Computed values

compound & space group & system & theory & remark & atomic volume [Å3/atom] & observed \\
\hline
Al6 As5 Sb1 & P3m1 & ε_biax = -3% in the (0001) plane & r2SCAN meta-GGA & - & 22.8 & - \\
MgSnSe2 (magnesium tin selenide) & P4/mmm & superlattice, 3/3 stacking & PET-OMat-S (machine-learned potential) & - & 24.7 & - \\
Y-Ag-In compound Y3AgIn & Cmcm & - & r2SCAN meta-GGA & - & 27.1 & - \\
V5O9 & P1 & - & r²SCAN+U & - & 10.1 & V5O9 (P-1): volume 10.09 Å³/atom (diffraction) \\
Al1 In1 Se3 Te1 Zn1 & P1 & - & PET-OMAD-S (machine-learned potential) & - & 26.5 & - \\
wurtzite HgSe & - & - & PET-OMat-S (machine-learned potential) & - & 30.9 & HgSe (F-43m): volume 27.98 Å³/atom (diffraction) \\
Cr-Co-Ir compound Cr2CoIr & Pmm2 & - & r2SCAN meta-GGA & - & 12.8 & - \\
Hf2 S4 Se4 Ta1 V1 & C2/m & - & HSE06+D3(BJ) & - & 21.0 & - \\
Sc-In-Ga compound Sc6In5Ga & Cmmm & - & r2SCAN meta-GGA & - & 21.7 & - \\
CaMnIrP2 (calcium manganese iridium phosphide) & I-4m2 & - & r2SCAN meta-GGA & - & 15.9 & - \\
PbSnTe2 (lead tin telluride) & P21/m & - & r²SCAN+rVV10 & - & 33.1 & - \\
NaEuMnH6 & F-43m & - & r2SCAN meta-GGA & - & 10.4 & - \\
F8 Se1 Si1 & P3 & - & r²SCAN+rVV10 & - & 14.5 & - \\
Y-Mg-Cu-Au compound YMgCuAu & F-43m & - & r2SCAN meta-GGA & - & 19.4 & - \\
MgLiVO4 (magnesium lithium vanadium oxide) & Cmcm & at 2.5 GPa & HSE06 hybrid DFT & - & 10.5 & MgLiVO4 (Cmcm) at ambient pressure: volume 10.80 Å³/atom (293 K, diffraction) \\
Cs3KPo2 & P-4m2 & - & r²SCAN+rVV10 & - & 58.4 & - \\
PbCdO2 (lead cadmium oxide) & Pnma & at 8 GPa & GGA-PBEsol & - & 14.6 & - \\
F1 O4 S1 Tl3 & P-43m & - & r2SCAN meta-GGA & - & 19.3 & - \\
Ni3CuAl3Si5 & R3m & - & r2SCAN meta-GGA & - & 13.7 & - \\
Mg2IrSi (magnesium iridium silicide) & P63/mmc & - & DFT-LDA & - & 16.0 & - \\
Rb2Pt3Te4 (rubidium platinum telluride) & Fmmm & - & GGA-PBEsol & - & 31.0 & - \\
K3TiMn2P3S & Cm & - & r²SCAN+rVV10 & - & 24.5 & - \\
Mn-Pd compound MnPd2 & Immm & - & GGA-PBEsol & not the ground state & 14.4 & - \\
SnWO4 & P21/c & - & r2SCAN meta-GGA & - & 14.6 & SnWO4 (Pnna): volume 13.65 Å³/atom (diffraction) \\